First-principles data

At the HSE06 level, Bi$_2$BrNdO$_4$ (space group P4/mmm) (remark: 4f levels left out) shows a theoretical electronic band gap of 2.12 eV.
According to PBE, ordered CdSe$_{0.8}$S$_{0.2}$ (space group F222) has a theoretical electronic band gap of 0.56 eV.
According to r²SCAN, AlGeMn$_2$Rh$_4$ (space group P4/mmm) has a theoretical electronic band gap of 0.00 eV.
At the HSE06 level, BiS$_2$SbTe (space group P2$_1$/c) shows a theoretical electronic band gap of 1.44 eV.
According to r²SCAN+U, NiVO4 (space group C2/c) has a theoretical electronic band gap of 0.51 eV.
According to PBEsol, ordered InP$_{0.75}$As$_{0.25}$ (space group P$\bar{4}$m2) has a theoretical electronic band gap of 0.32 eV.
According to HSE06, CuS$_2$Sm (space group P2$_1$/c) (remark: 4f levels left out) has a theoretical electronic band gap of 2.10 eV.
According to PBEsol, a slab cut parallel to the (110) plane of AlCu (about 14 Å thick, with In for the outermost Al) has a theoretical electronic band gap of 0.00 eV.
At the HSE06 level, As$_3$Cd$_4$K (space group P4/mmm) shows a theoretical electronic band gap of 0.51 eV.
At the PBE level, tetragonal perovskite PTO (at 4 GPa) shows a theoretical electronic band gap of 1.72 eV.
At the r²SCAN+U level, Ba$_{14}$Mn$_{14}$O$_{31}$W (space group F23) shows a theoretical electronic band gap of 0.54 eV.
At the PBEsol+D3 level, delafossite cuprous aluminate (space group R$\bar{3}$m) (+1% biaxial strain in the (0001) plane) shows a theoretical electronic band gap of 1.99 eV.
According to HSE06@PBE, wurtzite aluminum nitride (-1% biaxial strain in the (0001) plane) has a theoretical electronic band gap of 5.75 eV. Experimentally, unstrained AlN (2H, P63mc) has a band gap of 6.2 eV (300 K).
At the r²SCAN level, NaLi3Ge2 (space group Pnma) shows a theoretical electronic band gap of 0.00 eV.
At the HSE06 level, PbCl2-type barium bromide chloride shows a theoretical electronic band gap of 5.61 eV.
According to HSE06, ZnAl2Te4 (space group Cmc21) has a theoretical electronic band gap of 2.31 eV.
According to PBE, BRh$_4$ (space group Pm$\bar{3}$m) has a theoretical electronic band gap of 0.00 eV.
According to PBE0@PBE, akimotoite (magnesium metasilicate) has a theoretical electronic band gap of 8.75 eV. As measured, MgSiO3 (enstatite, Pbca) has a band gap of 8.8 eV (300 K, normal-incidence specular reflectance).
At the PW91 level, PdPtSn2 (space group P-3m1) shows a theoretical electronic band gap of 0.00 eV.
According to r²SCAN, Ag$_3$F$_8$H$_4$Li (space group R$\bar{3}$m) (at 6 GPa) has a theoretical electronic band gap of 2.25 eV.
At the HSE06 level, AgF$_6$ScTl$_2$ (space group Fm$\bar{3}$m) shows a theoretical electronic band gap of 4.07 eV.
At the HSE06 level, orthorhombic bismuth(III) selenide shows a theoretical electronic band gap of 1.53 eV. Experiment gives Bi2Se3 (tetradymite, R-3m) a band gap of 0.27 eV (298 K).
At the r²SCAN+U level, Cl$_8$CrGa$_2$Hg (space group P$\bar{1}$) shows a theoretical electronic band gap of 1.70 eV.
According to r²SCAN+rVV10, alpha-tantalum has a theoretical electronic band gap of 0.00 eV. In experiments on it, the band gap is 0 eV (a metal, no gap).